DFT results

largely disordered MgRe on amorphous HfO2 was studied in r2SCAN with HSE06 band edges (remark: a learned potential made the glass; doubtful), where its hole barrier equals 4.376 eV.
Within r2SCAN, Co2ScSb [Fm-3m] is found to have a bulk modulus of 147 GPa.
Within r2SCAN+rVV10, F-43m BP(110) on R-3c Cr2O3(10-11) is found to have a work of separation of 2.71 J/m², a shortest distance across of 1.43 Å and an interface dipole of 1.17 eV.
Within r2SCAN, Cu2Cr3HfS8 [Pmna] (at 300 K) is found to have a frequency below which heat is carried in 100 nm grains (50%) of 52 cm-1 and a frequency below which heat is carried in 100 nm grains (90%) of 157 cm-1.
TiCu2Fr2S4 [P4_2/mcm] was studied in r2SCAN+rVV10, where its electrons per atom (filled shells, Cu 3d) equals 9.7, its band centre from the valence band top (filled shells, Cu 3d) equals -1.74 eV, its electrons per atom (filled shells, Ti 3d) equals 2.8, its band centre from the valence band top (filled shells, Ti 3d) equals -2.58 eV, its electrons per atom (filled shells, S 3p) equals 4.9 and its band centre from the valence band top (filled shells, S 3p) equals -2.90 eV.
Bi4As2Se3 [P-3m1] was studied in HSE06 (remark: without spin-orbit coupling), where its calculated band gap equals 0.61 eV.
Within r2SCAN, AuRbS3(010) surface [C2/c] is found to have a surface energy of 0.10 J/m2.
Within BLYP, Cd2SnSTe2 [Imm2] is found to have a calculated band gap of 0.00 eV.
SrCu2Si2 [I4/mmm] was studied in r2SCAN, where its resistivity rise at 300 K equals 0.38 % per K, its resistivity at 77 K equals 1.3 μΩ cm, its resistivity of 8nm wire along best of three axes at 300 K equals 18 μΩ cm, its current weighted mean free path at 300 K equals 13 nm, its Drude lifetime at 300 K equals 14 fs and its electronic thermal conductivity by Wiedemann Franz at 300 K equals 73 W/(m K).
The Mössbauer hyperfine parameters of 237Np in NpCu2I6 [C2/m] was studied in r2SCAN+rVV10, where its isomer shift against NpAl2 (Np) equals 15 mm/s.
Within r2SCAN+rVV10, gold(I) fluoride [P2_1/m] is found to have a states at Fermi level with spin-orbit coupling of 0.06 per eV per atom.
Within r2SCAN, VRh2Na3S6 [C2/m] is found to have an effective density of valence states at 300 K of 1.3e+20 per cm³, a distance to the next valence band of its spin of 0.15 eV and a distance to the valence top of the other spin of 0.27 eV.
Mn2ScO6 [P-31m] was studied in r2SCAN+U, where its density equals 4.51 g/cm³.
Within optB88-vdW, LiYS2 [I41/amd] is found to have an energy of formation of -2.13 eV/atom.
GaPtCa2 [P2_1/m] was studied in r2SCAN, where its elastic constant (C44) equals 18.9 GPa, its elastic constant (C55) equals 19.9 GPa, its elastic constant (C66) equals 20.5 GPa, its elastic constant (C15) equals 0.6 GPa, its elastic constant (C25) equals 0.1 GPa and its elastic constant (C35) equals -8.5 GPa.
Co2(SeO3)F2 [Pnma] was studied in r2SCAN+U, where its elastic constant (C11) equals 140 GPa, its elastic constant (C12) equals 48.6 GPa, its elastic constant (C13) equals 55.4 GPa, its elastic constant (C22) equals 183 GPa, its elastic constant (C23) equals 51.0 GPa and its elastic constant (C33) equals 110 GPa.
Within r2SCAN, Nb12MoO33 [P1] is found to have an energy above hull of 0.0 meV/atom, a cohesive energy of 6.67 eV/atom and a density of 4.53 g/cm³.
Within r2SCAN+D3, cubic perovskite barium iridate is found to have a volume of 12.9 Å³/atom. Experiment gives it a volume of 13.79 Å³/atom (diffraction).
Co2Ca2Ge2N [C2/m] was studied in r2SCAN, where its energy of formation equals -0.58 eV/atom.
SnIrRhTi [I-4m2] was studied in r2SCAN, where its states at Fermi level with spin-orbit coupling equals 0.19 per eV per atom.
Co2Mn5Cr [I4/mmm] was studied in r2SCAN, where its elastic constant (C11) equals 177 GPa, its elastic constant (C12) equals 52.4 GPa, its elastic constant (C13) equals 90.4 GPa, its elastic constant (C33) equals 160 GPa, its elastic constant (C44) equals 128 GPa and its elastic constant (C66) equals 101 GPa.
Cs2MnF6 [Fm-3m] was studied in r2SCAN+U, where its bulk over shear modulus equals 2.62, its longitudinal sound speed equals 2.65 km/s, its transverse sound speed equals 1.34 km/s, its mean sound speed equals 1.50 km/s, its Debye temperature equals 165 K and its minimum lattice thermal conductivity equals 0.40 W/(m K).
Fm-3m Au(100) on F-43m CuI(100), fit 2 was studied in r2SCAN+rVV10 with HSE06 band edges (remark: this method failed a lab check: a barrier's change between two metals on one substrate), where its electron barrier equals 1.86 eV and its hole barrier equals 0.694 eV.
Within r2SCAN, rhombohedral samarium oxyfluoride is found to have an electrons per atom (filled shells, Sm 5d) of 1.1, a band centre from the valence band top (filled shells, Sm 5d) of -2.41 eV, an electrons per atom (filled shells, O 2p) of 4.9, a band centre from the valence band top (filled shells, O 2p) of -1.10 eV, an electrons per atom (filled shells, F 2p) of 5.6 and a band centre from the valence band top (filled shells, F 2p) of -3.89 eV.